For potassium, the first ionization energy is 4.34 eV.

The first ionization energy of lanthanum is 5.58 eV.

The measured first ionization energy of chromium is 6.77 eV.

The element zinc has a first ionization energy of 9.39 eV.

Tables give the first ionization energy of osmium as 8.44 eV.

For rhenium, the first ionization energy is 7.83 eV.